Calculated properties

With r2SCAN+rVV10, we obtain for a Cu3Sn (001)/P (010) junction a minimum interfacial distance of 2.42 Å and an interfacial dipole shift of 0.07 eV. Calculations on the point defect Vac_Cu in orthorhombic BiCu3S3 in P212121 (lattice site 4a (0.13 0.36 0.91), growth environment most favourable for its incorporation) with r2SCAN with HSE06 band edges yield a formation energy E_f of the defect with charge 0 for a Fermi level at the top of the valence band of 0.85 eV and a formation energy E_f of the defect with charge -1 for a Fermi level at the top of the valence band of 0.92 eV. With SCAN+rVV10, we obtain for rock salt SnTe a cell volume per atom of 31.3 Å^3/atom. Experimentally, it has a volume of 31.45 Å³/atom (diffraction). With r2SCAN, we obtain for the (001) surface of ScCoNiSi3 in I4/mmm (no spin) a γ_surf of 1.92 J/m². Calculations on an orthorhombic Na5O5V(1 1 1) slab in Pbcm (top layer a half layer of Na4O2, then 2 Na) with r2SCAN yield a vertical relaxation of surface oxygen (negative towards the centre of the slab) of -0.10 Å and a vertical relaxation of surface sodium (negative towards the centre of the slab) of -0.09 Å. With r2SCAN, we obtain for tetragonal C2CaCoMn in I-4m2 an antiferromagnetic transition temperature of 310 K, a T_MFA of 683 K, an asymptotic Curie temperature of 378 K and a magnon band width of 593 meV. Calculations on β-Cu2HgI4 with r2SCAN+rVV10 and r2SCAN yield a maximum TSM electromechanical coupling k² of 6.0 %, a largest thin-film piezoelectric coefficient e31,f of 0.26 C m⁻² and a max. energy harvesting FoM of 0.79 GPa. With vdW-DF-C09, we obtain for the point defect Ag_Cu in tetragonal CuIn7La2 in P4mm (substituted fraction x = 1/4) a D(E) averaged from about 0.4 eV below to about 0.4 eV above EF of 0.426 states/eV per atom. With r2SCAN, we obtain for tetragonal HfSbSc in I4/mmm a crystallographic density Dx of 8.42 g/cm^3, an energy relative to competing phases of 33 meV/atom, a cohesive energy Ec of 5.05 eV atom⁻¹ and a density of states at the Fermi energy of 0.92 per eV per atom. Calculations on a BaAg5 (10-10)/YSb (100) junction with r2SCAN+rVV10 yield a work of interfacial separation of 1.09 J/m², a minimum interfacial distance of 2.64 Å and a ΔΦ (BaAg5 relative to YSb) of 0.06 eV. With HSE06, we obtain for GaI in I4/mmm a calculated band gap of 1.45 eV. Calculations on KMgBO3 in P213 with r2SCAN yield a low-frequency dielectric constant of 5.9. Calculations on tetragonal AgPd in I41/amd with r2SCAN yield a cell volume per atom of 16.0 Å^3/atom. Calculations on tetragonal CoGaHf4 in I422 with r2SCAN yield a Hf 5d PDOS at EF (states/eV/Hf atom) of 0.78, a Co 3d PDOS at EF (states/eV/Co atom) of 0.62, a Ga 4s PDOS at EF (states/eV/Ga atom) of 0.015 and a Ga 4p PDOS at EF (states/eV/Ga atom) of 0.22. Calculations on NaSr3Br7 in Cmcm with r2SCAN+rVV10 yield an effective mass of holes in the b direction of 0.51 mₑ and a mh* along c of 9.9 mₑ. Calculations on trigonal ordered In0.5Al2.5As2Bi in P3m1 with PET-OMAD-S (machine-learned potential) yield a lowest zone-centre optic mode frequency (negative when imaginary) of 20.59 cm^-1. With r2SCAN+U and HSE06, we obtain for trigonal FeO6SbZr in P312 a piezoelectric stress coefficient e33 maximized over crystal orientation of 0.01 C m⁻², a longitudinal piezoelectric d constant maximised over direction of 0.0 pC/N, a maximum shear piezoelectric coefficient d of 0.1 pC/N, a magnitude of dh of 0.0 pC/N, a maximum longitudinal g coefficient of 0.1 mV m/N and a largest squared electromechanical coupling coefficient for thickness vibration of 0.0 %. With r2SCAN+rVV10, we obtain for Hf0.6Lu0.28Y0.12O1.8 glass (remark: a learned potential made the glass) a dens. of 9.055 g/cm^3, a modulus of elasticity of 145 GPa, a mean cationic coordination number ⟨CN⟩ of 6.46, a mean bond distance of 2.177 Å and a formation energy of -3.78 eV atom⁻¹. Calculations on hexagonal Ba5Ga5Sn in P-6m2 with r2SCAN yield a stiffness coefficient c11 of 52.9 GPa, a stiffness coefficient c12 of 9.5 GPa, a stiffness coefficient c13 of 24.4 GPa, a stiffness coefficient c33 of 62.3 GPa and a stiffness coefficient c44 of 20.3 GPa. With PBEsol+DMFT, we obtain for TaVN2 in P31m a calculated band gap of 0.00 eV. With PBEsol, we obtain for orthorhombic MnSe4SnZn in Imma a D(E) averaged from about 0.4 eV below to about 0.4 eV above EF of 0.424 states/eV per atom, a degree of spin polarisation around EF of 19.81 % and a maximum spin magnetic moment on a single atom of 3.449 μ_B. With r2SCAN+U+rVV10, we obtain for tetragonal Cl5Fr2V in P4/mmm a hole eff. mass (ab plane) of 13 mₑ and a mh* along c of 9.4 mₑ. Calculations on trigonal CdSb2 in P-3m1 with r2SCAN yield a polycrystalline transverse sound velocity of 1.680 km s⁻¹ and a Debye temperature from elastic wave velocities of 183.5 K. Calculations on monoclinic F6MnSi in P21/c with r2SCAN+U yield a n(Mn 3d) per atom summed over filled states of 5.1, a band center ε_3d − E_VBM of occupied Mn states of -1.23 eV, a n(Si 3p) per atom summed over filled states of 0.6, a band center ε_3p − E_VBM of occupied Si states of -6.55 eV, a n(F 2p) per atom summed over filled states of 5.7 and a band center ε_2p − E_VBM of occupied F states of -4.27 eV.